Crystal & Symmetry & Theory & r²SCAN energy gap without spin-orbit interaction [eV] & expt. \\
\hline
Fr$_{2}$LiAlP$_{2}$ & Ibam & r2SCAN & 1.85 & - \\
Hg$_{2}$SnBr$_{2}$ & R$\bar{3}$m & r2SCAN & 1.20 & - \\
Sr$_{6}$PbO$_{8}$ & Fm$\bar{3}$m & r2SCAN & 2.11 & - \\
Fr$_{2}$Pd$_{3}$S$_{4}$ & Fmmm & r2SCAN & 1.52 & - \\
TlZnAlF6 & Imma & r2SCAN & 5.18 & - \\
LuCuZrS$_{4}$ & Imma & r2SCAN & 0.08 & - \\
Li$_{2}$PbSiSe$_{2}$S$_{2}$ & C2 & r2SCAN & 2.26 & - \\
Na$_{2}$PtH$_{4}$ & I4/mmm & r2SCAN & 2.56 & - \\
K2Ag2ZrSe4 & C222 & r2SCAN & 1.98 & - \\
KCuTiBr$_{6}$ & C2 & r2SCAN & 0.84 & - \\
MgHg2S3 & Cmc21 & r2SCAN & 1.18 & - \\
K$_{4}$SnSe$_{4}$ & Pnma & r2SCAN & 2.21 & - \\
Ag$_2$Pb$_2$S$_6$U & C2/m & r2SCAN & 0.67 & - \\
La2TiS5 & Pnma & r2SCAN & 1.04 & - \\
Ca$_{4}$Nb$_{2}$O$_{9}$ & P1 & r2SCAN & 3.04 & - \\
Sr(N3)2 & Fddd & r2SCAN & 4.12 & - \\
Li$_{5}$TlO$_{4}$ & P4$_{2}$/nmc & r2SCAN & 2.24 & - \\
Cs$_{3}$AcBi$_{2}$O$_{6}$ & P$\bar{3}$m1 & r2SCAN & 3.27 & - \\
Ca$_{3}$In$_{2}$P$_{4}$ & C2/c & r2SCAN & 1.53 & - \\
CH$_{5}$BN$_{2}$S & Pnma & r2SCAN & 4.23 & - \\
MgGeB$_{2}$O$_{6}$ & C2/c & r2SCAN & 4.42 & - \\
Sr$_{4}$ZrN$_{4}$ & P$\bar{1}$ & r2SCAN & 1.27 & - \\
Zn$_{2}$GeO$_{4}$ & P4$_{1}$22 & r2SCAN & 2.43 & Zn2GeO4 (R-3): band gap = 4.9 eV (300 K) \\
Zr2CoIrSb2 & Pm & r2SCAN & 1.13 & - \\
Rb2CaH4 & I4/mmm & r2SCAN & 3.77 & - \\
Ca$_{2}$CdAs$_{2}$ & Cmc2$_{1}$ & r2SCAN & 1.39 & band gap = 1.0 eV (UV/vis absorption) \\
Pa$_{2}$H$_{4}$Te$_{3}$ & C2/m & r2SCAN & 0.67 & - \\
InHCl & I4/mmm & r2SCAN & 3.09 & - \\
C$_{16}$H$_{14}$IN$_{5}$ & P2$_{1}$ & r2SCAN & 3.74 & - \\
Tl$_{3}$Ge$_{2}$Cl$_{7}$ & I4/mmm & r2SCAN & 1.28 & - \\
C$_{8}$H$_{9}$N$_{5}$O$_{2}$S & P$\bar{1}$ & r2SCAN & 3.81 & - \\
K$_{2}$Mg$_{2}$BiSb & P4mm & r2SCAN & 1.47 & - \\